{"compound": "KIn(CN2)2", "space_group": "No. 15", "method": "r2SCAN", "calculated density [g/cm³]": 3.28, "E_compound − E_competing phases [meV atom⁻¹]": -55, "cohesive energy (E_coh) [eV/atom]": 4.98}
{"compound": "L11 PtCu", "space_group": "R-3m", "system": "+2% biaxial strain in the (0001) plane", "method": "MEAM (force field)", "wavenumber of the lowest-lying optical phonon at the Brillouin zone centre (negative if imaginary) [1/cm]": 105.6}
{"compound": "rutile (titanium dioxide)", "system": "(100)-oriented surface, 6.9 Å slab", "method": "optB86b-vdW", "surface ionisation energy [eV]": 7.98, "lab value": "TiO2 (P42/mnm): surface ionisation energy 8 eV ((110) face)"}
{"compound": "cubic lithium zinc antimonide", "system": "temperature: 300, grain: 50", "method": "r2SCAN", "LTC in the direction of easiest heat flow at 300 K from the phonon Boltzmann equation at the r2SCAN level [W m⁻¹ K⁻¹]": 5.60, "300 K lattice thermal conductivity (LTC) in the lowest-κ direction from r2SCAN Boltzmann transport calculations [W m⁻¹ K⁻¹]": 5.60, "highest-to-lowest directional ratio of lattice thermal conductivity κ_l at 300 K obtained by solving the BTE with r2SCAN force constants": 1.00, "average lattice thermal conductivity κ_L at 300 K without isotope scattering (Boltzmann transport equation, r2SCAN) [W m⁻¹ K⁻¹]": 5.71, "mean relative spectral width of the phonon modes at 300 K from Boltzmann transport theory at the r²SCAN level [%]": 1.8, "phonon mean-free-path at a normalised accumulated thermal conductivity of 0.5 at 300 K (Peierls–Boltzmann equation, r²SCAN) [nm]": 26.8}
{"compound": "zinc oxide", "method": "PBEsol", "remark": "doubtful", "ε(0)": 10.7, "lab value": "static permittivity 8.5 (300 K)"}
{"compound": "titanium aluminide", "space_group": "No. 187", "system": "superlattice, 1/1 stacking", "method": "r2SCAN", "density of states within about 0.4 eV of the Fermi energy [states/eV per atom]": 0.785, "spin polarization P close to the Fermi level [%]": -24.27, "largest on-site spin moment [Bohr magnetons]": 0.474}
{"compound": "BaAlSnBi", "space_group": "I4/mmm", "method": "r2SCAN", "calculated density [g/cm³]": 6.35, "E_compound − E_competing phases [meV atom⁻¹]": 50, "cohesive energy (E_coh) [eV/atom]": 3.32, "N(E_F) [per eV per atom]": 0.25}
{"compound": "cubic perovskite strontium cobaltite", "space_group": "No. 221", "system": "double counting: following, kelvin: 600", "method": "PBEsol+DMFT at 600 K, paramagnetic", "band gap of the paramagnetic state from DMFT [eV]": 0.0, "maximum single-axis long-lived local moment of the paramagnetic phase from DMFT [Bohr magnetons]": 2.0, "largest single-axis instantaneous local moment from dynamical mean-field theory [Bohr magnetons]": 2.38}
{"compound": "Al2Sn", "space_group": "No. 225", "method": "MACE-MPA-0 (machine-learned potential)", "remark": "without LO-TO splitting", "maximum zone-center phonon frequency (no LO-TO splitting) [1/cm]": 166}
{"compound": "hexagonal magnesium diboride", "system": "uniaxially strained by -1% along [11-20]", "method": "PET-OMat-S (machine-learned potential)", "energy relative to the unstrained structure [meV atom⁻¹]": 1.311, "σ_uniaxial (tensile > 0) [GPa]": -4.273}
{"compound": "CuReN2", "space_group": "No. 194", "method": "HSE06", "computed smallest direct band-gap energy E_g,dir [eV]": 1.39}
{"compound": "manganese titanate-II", "method": "r²SCAN+U", "computed E_g [eV]": 2.42}
{"compound": "molybdenum ditelluride", "system": "ultrathin sheet, bilayer, 180° twist, Te on top of Mo", "method": "CHGNet 0.3.0+D3(BJ) (machine-learned potential)", "binding energy per unit area between the two layers [J/m^2]": 0.609}
{"compound": "ScMoC2", "space_group": "No. 166", "method": "PBEsol with the coupling to phonons", "Sommerfeld coefficient [mJ/(mol K²)]": 7.87}
{"compound": "Ba2ZrTiO6", "space_group": "No. 225", "system": "neutral Zr vacancy (V_Zr), 40 atoms per supercell", "method": "PBE", "remark": "doubtful: the moment doesn't fit the electron count, so bands are partly filled on this k-mesh", "total spin moment per cell [Bohr magnetons]": 3.333, "largest on-site spin moment [Bohr magnetons]": 0.422}
{"compound": "B3PAsSb", "space_group": "No. 44", "method": "r²SCAN+rVV10", "m_h* (harmonic average over directions) [m₀]": 0.228}
{"compound": "ordered KCl0.5I0.5", "space_group": "No. 166", "system": "(11-20)-oriented surface, 4.5 Å slab", "method": "WC", "surface energy σ [J/m^2]": 0.21}
{"compound": "gold", "system": "-1% isotropic strain within the (001) plane", "method": "PBEsol", "volume per atom [Å³ per atom]": 17.0, "lab value": "unstrained Au (Fm-3m): volume 16.88 Å³/atom (293 K, diffraction)"}
{"compound": "PbBi2Si2O8", "space_group": "No. 166", "method": "HSE06", "computed E_g [eV]": 2.89}
{"compound": "MgAl2GeO6", "space_group": "No. 2", "method": "r2SCAN", "incompressibility [GPa]": 223}
{"compound": "delafossite CuAlO2", "space_group": "R-3m", "system": "-0.5% biaxial strain in the (0001) plane", "method": "PBEsol", "wavenumber of the lowest-lying optical phonon at the Brillouin zone centre (negative if imaginary) [1/cm]": 153.2, "Tr(κ_L)/3 at 300 K [W m⁻¹ K⁻¹]": 65.67, "κ_lat ⊥ c at 300 K [W m⁻¹ K⁻¹]": 60.53, "Tr(κ_L)/3 at 300 K with zero isotopic mass variance [W m⁻¹ K⁻¹]": 66.65, "lab value": "unstrained CuAlO2 (delafossite, R-3m): thermal conductivity 3.5 W/(m K) (298 K, bulk material)"}
{"compound": "diamond (C), doped with 10^18.25 cm⁻³ B, grown at 1700 °C", "method": "VASP (PBEsol with hybrid band edges)", "remark": "in holes, at the solubility limit", "log10 of the doping limit in cm⁻³": 17.76}
{"compound": "CsZn4P3", "space_group": "No. 166", "method": "r2SCAN", "high-frequency dielectric constant ε_∞ (r2SCAN)": 9.28}
{"compound": "KBe4AsSe3", "space_group": "No. 38", "method": "r2SCAN", "magnetic moment per atom [Bohr magnetons per atom]": 0.00}
{"compound": "lithium beryllium silicate", "space_group": "No. 82", "method": "r²SCAN, of the electrons alone, at long wavelengths", "refraction index": 1.638, "birefringence": 0.023, "lab value": "Li2BeSiO4 (liberite, Pc): refractive index 1.622 (at 589 nm, least principal value)"}
{"compound": "NaTe", "space_group": "P63/mmc", "method": "r2SCAN", "magnetic moment per atom [Bohr magnetons per atom]": 0.00}
{"compound": "TiNi2Si2", "space_group": "No. 139", "method": "r2SCAN", "calculated density [g/cm³]": 5.78, "cohesive energy (E_coh) [eV/atom]": 5.31, "N(E_F) [per eV per atom]": 0.71}
{"compound": "NaLi2F3", "space_group": "Immm", "method": "PW91", "remark": "doubtful: it includes the strain energy of another functional's geometry", "energy of mixing ΔE_mix (reference states: LiF and NaF, both in space group Fm-3m) [meV atom⁻¹]": 44.14}
{"compound": "CuGaO2, doped with 10^15 cm⁻³ Li, grown at 970 °C with anion share 0.54 and copper share 1", "method": "HSE06 defect energies in mass-action equilibrium", "log₁₀(compensating charge density/cm⁻³)": 13.25}
{"compound": "Ag4PbP10", "space_group": "No. 160", "method": "Boltzmann equation in r²SCAN", "Tr(κ_L)/3 at 300 K from DFT (r2SCAN) and the Boltzmann transport equation [W m⁻¹ K⁻¹]": 1.91, "highest-to-lowest directional ratio of lattice thermal conductivity κ_l at 300 K obtained by solving the BTE with r2SCAN force constants": 1.25, "300 K lattice thermal conductivity (LTC) in the lowest-κ direction from r2SCAN Boltzmann transport calculations [W m⁻¹ K⁻¹]": 1.76}
{"compound": "Na3Co2SbO6", "space_group": "No. 12", "system": "double counting: following, kelvin: 1200", "method": "PBEsol+DMFT at 1200 K", "magnetic-ion character at the poorer band edge in DMFT, set to 0 if gapless or if a wide band determines the gap [%]": 0.0}
{"compound": "hexagonal vanadium diboride", "method": "PBEsol", "elastic stiffness c13 [GPa]": 133.7, "elastic stiffness c33 [GPa]": 514.1, "elastic stiffness c44 [GPa]": 242.5, "ν_H": 0.168, "longitudinal sound speed in the polycrystalline material [km/s]": 11.07, "isotropic aggregate V_S [km/s]": 6.995}